Computed values

MgLa2TiO6 [P21/c], (010) surface, 5.6 Å film by LDA → theoretical min. direct gap 3.357 eV
Au4Y3Na2 [#139], (001) facet by r2SCAN+rVV10 → surface energy per unit area 0.28 J/m²
zincblende BP, -0.5% uniaxial strain along [111] by GFN1-xTB (tight binding) → strain energy 0.332 meV/atom, axial stress under uniaxial loading (tensile positive) -1.800 GPa
zinc-blende CdTe [F-43m], -1.5% uniaxial strain along [001] by Stillinger-Weber (force field) → mean atomic volume 34.2 Å³ per atom; vs experiment: unstrained CdTe (F-43m): volume = 34.01 Å³/atom (diffraction)